HSEsol predicts that Cs4Sb2I3Cl9 [Amm2] has a formation energy of -1.4 eV/atom.
r2SCAN+rVV10 gives BeGeF4 [P21] an atomic volume of 13 Å³ per atom.
DFT-PBE gives MoTiN2 [P-6m2] (with the lattice vectors of HfTiN2) an electronic DOS in a window of about ±0.2 eV centered on the Fermi energy of 0.690 states/eV per atom and a Fermi-surface average of v_F of 3.138 10⁵ m/s.
DFT-PBEsol predicts that the (111) surface of K [Im-3m] (9.0 Å film) (remark: doubtful) has an electronic DOS in a window of about ±0.2 eV centered on the Fermi energy of 1.032 states/eV per atom.
DFT-r2SCAN gives ZrBeBi [Cmcm] a formation energy of -0.3 eV/atom.
DFT-r2SCAN predicts that KInSiTe4 [I-4] has a formation energy of -0.5 eV/atom.
HSE06@PBE predicts that Sn3SiO8 [Immm] has a computed band gap of 3.3 eV.
DFT-HSE06 predicts that BaCd2I6 [P2/c] has a computed lowest direct bandgap of 3.36 eV.
DFT-PBEsol gives SrMg2N2 [P-3m1] ([11-20] axis strained uniaxially by -0.8%) a lowest ω_opt(Γ) (< 0 if imaginary) of 134.5 cm^-1, a direction-averaged lattice contribution to the thermal conductivity at room temperature of 9.828 W/mK, a basal-plane (⊥ c) lattice thermal conductivity at room temperature of 11.19 W/mK, a c-axis lattice thermal conductivity at room temperature of 7.109 W/mK and an average lattice thermal conductivity of the isotopically pure crystal at room temperature of 9.979 W/mK.
DFT-r2SCAN predicts that Ir2B [P63/mmc] has a density of 18.48 g/cm3, an E_hull (compound itself excluded from the hull) of 47 meV/atom, a cohesive energy of 6.97 eV/atom and an electronic density of states at the Fermi level N(E_F) of 0.60 per eV per atom.
an optimally tuned hybrid (PBE-based) gives CuPO2F2 [Cmcm] a tuned fraction of short-range exact exchange of 34.5 % and a spread of the Wannier function used for tuning of 1.43 Å².
DFT-PBE predicts that a neutral C vacancy defect in Si6CGe5 [Pmm2] (48-site supercell) has a computed HOMO-LUMO energy gap ΔE_HL of 0.000 eV.
r2SCAN+rVV10 predicts that KSn2S4 [R-3m] has a formation energy of -0.7 eV/atom.
DFT-HSE06 predicts that BaP2N4 [Ima2] has a computed lowest direct bandgap of 4.38 eV.
DFT-r2SCAN predicts that CsCu2Cl3 [Cmcm] has a density of 3.83 g/cm3, an E_hull (compound itself excluded from the hull) of 32 meV/atom and a cohesive energy of 3.23 eV/atom.
Experiment gives LaAlO3 (R-3c) a band gap of 5.6 eV (single crystal, optical measurement). DFT-r2SCAN predicts that cubic lanthanum aluminium oxide has a computed band gap of 4.0 eV.
r2SCAN+rVV10 predicts that K2ClF [R-3m] has a formation energy of -2.6 eV/atom.
In experiments on GaN (P63mc), the highest zone-centre phonon is 692 cm⁻¹ (300 K, inelastic x-ray scattering). DFT-PBEsol gives wurtzite GaN [P63mc] (remark: without LO-TO splitting) a highest phonon wavenumber at q = 0 (without LO–TO splitting) of 680 cm^-1.
DFT-r2SCAN predicts that NiCuH2 [R-3m] has a density of 7.75 g/cm3, an E_hull (compound itself excluded from the hull) of 63 meV/atom, a cohesive energy of 3.25 eV/atom and an electronic density of states at the Fermi level N(E_F) of 0.19 per eV per atom.
DFT-r2SCAN gives Sr2La7Fe2N9 [I4/mmm] a formation energy of -1.2 eV/atom.
Boltzmann equation in PET-MAD, on a structure that the potential relaxed and DFT didn't predicts that Na3AlP2 [Ibam] (temperature: 300) has an orientationally averaged κ_ph at room temperature from the BTE with MLIP force constants of 1.46 W/mK, a lattice thermal conductivity (LTC) along the highest-LTC direction, MLFF-based BTE, 300 K of 1.90 W/mK, a smallest eigenvalue of κ_lat (ML potential, phonon BTE, T = 300 K) of 1.23 W/mK, a κ_L,max/κ_L,min at room temperature (MLIP, BTE) of 1.55, a mean phonon thermal conductivity κ_ph at room temperature for isotopically pure material (Boltzmann transport, machine-learned force field) of 1.46 W/mK and a mean relative phonon linewidth at room temperature (BTE, machine-learning potential) of 5.0 %.
DFT-PBEsol gives Li2BaCaH6 [Cm] a magnetization M of 0.0 μB/atom.
mBJ gives rhombohedral lanthanum gallium oxide [R-3c] (remark: doubtful) a hole eff. mass (directional harmonic avg.) of 1.404 m₀.
PET-OMAD predicts that BeSi2As2 [I41/amd] has a (∂P/∂T)_V at room temperature (MLIP) of 1.36 MPa/K.
DFT-PBEsol predicts that VCrB4 [R3m] has a density of 5.11 g/cm3 and an electronic density of states at the Fermi level N(E_F) of 0.41 per eV per atom.
DFT-PBE gives bcc elemental ruthenium a Fermi-level density of states of 1.951 states/eV per atom.
DFT (LDA) gives CaF2-type nickel disilicide (at a pressure of 20 GPa) an electronic DOS in a window of about ±0.2 eV centered on the Fermi energy of 0.280 states/eV per atom and a Fermi-surface average of v_F of 6.100 10⁵ m/s.
DFT-PBEsol gives AgAl3 [Pm-3m] an atomic volume of 16 Å³ per atom.
HSE06@PBE gives In2Al2SSe3 [P3m1] a computed band gap of 1.7 eV.
Measurements on ZrNBr (Pmmn) find a volume of 21.37 Å³/atom (diffraction). optB86b-vdW gives ZrNBr [Pmmn] an atomic volume of 22 Å³ per atom.
When Lu (P63/mmc) at ambient pressure is measured, the band gap is 0 eV (a metal, no gap). LAK predicts that hexagonal close-packed lutecium (at a pressure of 1 GPa) has a computed band gap of 0.0 eV.
DFT-PBEsol gives Ti2NbCN2 [I4/mmm] an electronic DOS in a window of about ±0.2 eV centered on the Fermi energy of 0.344 states/eV per atom, a G_Hill of 205.4 GPa, a polycrystalline Young's modulus (Hill) of 502.9 GPa, a C11 of 564.0 GPa, a C12 of 230.4 GPa and a C13 of 114.9 GPa.